Computed values

According to r2SCAN, β-AlH₃ has a mass density of 1.09 g/cc, a formation energy ΔEcp relative to the most competing phases of 10 meV/atom and an atomization energy per atom of 2.71 eV per atom. In the lab, AlH3 (R-3c) shows a density of 1.48 g/cm³ and a cohesive energy of 2.67 eV per atom. According to r2SCAN, tetragonal CoBe₂As (P4/nmm, no. 129) (remark: the magnetic order is undecided) has a net magnetic moment μ of 0.00 μB/atom. At the r2SCAN level, trigonal LiSn₂P₂ (P3̄m1, no. 164) shows a cell volume per atom of 23.0 Å3/atom. At the PET-MAD-S 1.6 (machine-learned potential) level, Li (Im-3m) (-3% biaxial strain in the (001) plane) shows an elastic strain energy of 0.253 meV/atom and a mean in-plane stress (negative in compression) of 0.029 GPa. According to r²SCAN+rVV10, orthorhombic Li₂WO₄·H₂O (Pna2₁, no. 33) has a formation energy per atom of -1.99 eV per atom. At the PET-OMAD-S (machine-learned potential) level, trigonal Co₂RhAl₃ (P3̄m1, no. 164) shows a bulk elastic modulus of 184 GPa. At the perturbation theory for the dielectric response (r²SCAN) level, orthorhombic Sc₂Se₂S (Immm, no. 71) shows an ε∞ (polaron model input) of 8.52. At the a learned potential, Reuss's bound at 300 K, on a structure that the potential relaxed and DFT didn't level, tetragonal HoPd₄Ge₃ (P4/mmm, no. 123) shows a MLIP-predicted bulk modulus (Reuss average) at 300 K of 130.2 GPa. At the r2SCAN level, orthorhombic TiMn₂Fe₄Al₄Si₂ (Immm, no. 71) shows a net magnetic moment μ of 0.90 μB/atom. According to r2SCAN, CsKHfCl6 (P63mc) has a mass density of 3.48 g/cc, a formation energy ΔEcp relative to the most competing phases of 14 meV/atom and an atomization energy per atom of 4.03 eV per atom. At the r2SCAN level, cubic Sm₃BiN (Pm3̄m, no. 221) (remark: 4f moments left out) shows a net magnetic moment μ of 0.00 μB/atom. At the r2SCAN level, orthorhombic MnRuOs₃ (Pmma, no. 51) shows a largest atom-resolved magnetic moment of 3.42 μB, a saturation magnetization of 0.00 T, a Fermi-level spin polarization magnitude of 0.0 % and a magnetic energy difference ΔE = E_other − EFM (lowest-energy other order) of -262 meV per magnetic atom. According to HSE06, monoclinic Lu₂HfSe₄S (C2/m, no. 12) has a calculated band-gap energy of 1.43 eV. According to r²SCAN, for the best-conducting or the mean polarisation, orthorhombic NaOs₂O₂Br₆ (Immm, no. 71) has an energy of the lowest-lying plasmon mode for the most conducting or the mean polarization of 3.78 eV. According to r2SCAN, HoPd2Ge (Pnma) (remark: 4f moments left out) has a net magnetic moment μ of 0.00 μB/atom. According to r2SCAN, tetragonal YMn₂Si₂ (I4/mmm, no. 139) has a mass density of 5.36 g/cc, an atomization energy per atom of 4.61 eV per atom and a D(EF) of 0.377 per eV per atom. When it is measured, the density is 5.18 g/cm³ (ThCr2Si2 type, powder, 293 K, from lattice constants, neutron diffraction). According to r2SCAN, LuZrFe4 (F-43m) has a cell volume per atom of 15.2 Å3/atom. According to r2SCAN, hexagonal W₄IrBC₃ (P6₃mc, no. 186) has a mass density of 16.25 g/cc, a formation energy ΔEcp relative to the most competing phases of 65 meV/atom, an atomization energy per atom of 7.74 eV per atom and a D(EF) of 0.20 per eV per atom. At the PBEsol level, cubic AlB₃N₄ (P4̄3m, no. 215) shows a bulk elastic modulus of 314 GPa. At the PBEsol level, orthorhombic AlCu (Pmmn, no. 59) shows a cell volume per atom of 13.2 Å3/atom. When AlCu (C2/m) is measured, the volume is 14.03 Å³/atom (diffraction). According to mBJ, monoclinic NaLi₂Co₃O₆ (C2/m, no. 12) has a calculated band-gap energy of 3.88 eV. At the a learned potential, harmonic, on a structure that the potential relaxed and DFT didn't level, orthorhombic LaMgAu₃In₃ (Pmm2, no. 25) (element: La) shows a lowest Γ-point optical phonon frequency from a machine-learned potential (negative if imaginary) of 41 cm⁻¹, an ω_max(Γ) (MLIP, no LO-TO splitting) of 252 cm⁻¹, a lowest vibrational wavenumber among modes that double the unit cell (machine-learned force field, negative when imaginary) of 25 cm⁻¹, a most negative phonon frequency (MLIP, 0 if no imaginary modes) of 0 cm⁻¹, a highest phonon frequency from a machine-learned interatomic potential of 256 cm⁻¹ and an average phonon frequency from a machine-learning interatomic potential of 114 cm⁻¹. According to r2SCAN, cubic GeTe (Fm3̄m, no. 225) has a net magnetic moment μ of 0.00 μB/atom. At the r²SCAN+rVV10 level, Re3O5Cl8 (C2) shows a cell volume per atom of 20.4 Å3/atom. According to PBE, rhombohedral K₄BePAs (R3m, no. 160) (shear strain of +2.25% between the [11̄00] and [0001] directions) has an average nearest-neighbour interatomic distance of 2.779 angstrom, a d_min(Be–first shell) of 1.990 angstrom and a maximum first-shell bond length around beryllium of 2.096 angstrom. According to HSE06, tetragonal MgSiP₂ (P4̄m2, no. 115) has a calculated Eg^dir of 1.54 eV. When MgSiP2 (chalcopyrite, I-42d) is measured, the band gap is 2.03 eV. According to r²SCAN+rVV10, HfBCl (Cmcm) has a net magnetic moment μ of 0.00 μB/atom. According to PBEsol, cubic ordered Na₀.₂₅Li₁.₇₅Se (P4̄3m, no. 215) has a bulk elastic modulus of 34 GPa. According to r2SCAN, monoclinic Cs₂Ag₃TeBr₃ (P2₁, no. 4) has a formation energy per atom of -1.03 eV per atom. At the PBE+D3(BJ) level, a sheet of Ga2SeS (two layers, parallel, Se over S) shows an adhesion energy between the two layers of 0.192 J m-2. According to PBE+D3(BJ), tetragonal ordered Mg₀.₂₅Cd₀.₂₅Hg₀.₂₅Zn₀.₂₅Te (I4̄, no. 82) has a single-crystal elastic constant C44 of 12.46 GPa, a maximum phonon frequency at Γ (simulation cell) of 266.1 cm⁻¹ and a formation energy referenced to the I4̄ phases of MgCd₂ZnTe₄ and MgHg₂ZnTe₄ of 0.556 meV/atom. At the rev-vdW-DF2 level, trigonal WVS₂Se₂ (P3m1, no. 156) shows an electronic density of states near the Fermi level (within about 0.2 eV) of 0.321 states/eV per atom, a degree of spin polarisation around EF of -36.41 % and a maximum spin magnetic moment on a single atom of 0.717 μB.